DFT results

PBEsol+DMFT gives tetragonal intermetallic VFeNi<sub>2</sub> in P4/mmm an electronic heat capacity coefficient γ of 20.840 mJ/(mol K²).
PBEsol+DMFT predicts that pyrite PdSe<sub>2</sub> (-1% [010] uniaxial strain) has an electronic heat capacity coefficient γ of 4.911 mJ/(mol K²).
r²SCAN gives tetragonal intermetallic TiNiRhIn in I-4m2 an energy above hull of 70 meV/atom, a cohesive energy of 4.82 eV/atom, a states at Fermi level of 0.33 per eV per atom, an unenhanced Sommerfeld coefficient of 3.16 mJ/(mol K²) and a density of 9.10 g/cm³.
PBEsol+DMFT gives PdCoO<sub>2</sub> delafossite ([1-100]–[0001] shear strain: +1.2%) an electronic heat capacity coefficient γ of 1.444 mJ/(mol K²). Experiment gives unstrained PdCoO2 (R-3m) a Sommerfeld coefficient of 1.28 mJ/(mol K²).
PBEsol+DMFT predicts that rhombohedral intermetallic RuCo<sub>3</sub>Ni<sub>3</sub> in R3m ((0001)-plane biaxial strain: +0.75%) has an electronic heat capacity coefficient γ of 97.02 mJ/(mol K²).
PBEsol+DMFT gives cubic intermetallic Ti<sub>3</sub>Sn in Pm-3m ((110)-plane biaxial strain: -1.2%) an electronic heat capacity coefficient γ of 18.392 mJ/(mol K²).
r2SCAN, harmonic, at constant volume gives orthorhombic PaNbO<sub>5</sub> (protactinium niobium oxide) in Pbcm (element: O) a harmonic heat capacity at 298 K by r2SCAN of 137.2 J/(mol K).
r²SCAN gives tetragonal intermetallic Ba<sub>5</sub>Rh<sub>2</sub>Ag in I4/mcm an energy above hull of 13 meV/atom, a cohesive energy of 3.22 eV/atom, a states at Fermi level of 0.81 per eV per atom, an unenhanced Sommerfeld coefficient of 15.28 mJ/(mol K²) and a density of 5.87 g/cm³.
r²SCAN predicts that rhombohedral ordered Ta<sub>1.5</sub>Nb<sub>1.5</sub>Rh in R32 has an energy above hull of 1 meV/atom, a cohesive energy of 7.10 eV/atom, a states at Fermi level of 0.45 per eV per atom, an unenhanced Sommerfeld coefficient of 4.20 mJ/(mol K²), a density of 12.53 g/cm³ and a formation energy with spin-orbit coupling of -0.344 eV/atom.
harmonic phonons in HSE06 (as a correction to r2SCAN's) predicts that 6H-GaP in P63mc has a ratio of the lowest phonon gap's upper edge to its lower (1 if there is no gap) by HSE06 of 1.38, a zero-point energy by HSE06 of 46.9 meV per atom, a vibrational entropy at 298 K by HSE06 of 51.4 J/(mol K) and a harmonic heat capacity at 298 K by HSE06 of 43.2 J/(mol K). When GaP (F-43m) is measured, the heat capacity is 43.2 J/(mol K) (300 K). When GaP (cubic, F-43m) is measured, the standard entropy is 51 J/(mol K).
PBEsol+DMFT predicts that rhombohedral VMoS<sub>2</sub>Te<sub>2</sub> in R3m (at the lattice parameters of WMoS<sub>2</sub>Te<sub>2</sub>) has an electronic heat capacity coefficient γ of 24.240 mJ/(mol K²).
r²SCAN predicts that orthorhombic intermetallic SrMgIn in Pnma has an energy above hull of 9 meV/atom, a cohesive energy of 2.39 eV/atom, a states at Fermi level of 0.70 per eV per atom, an unenhanced Sommerfeld coefficient of 4.92 mJ/(mol K²) and a density of 4.11 g/cm³.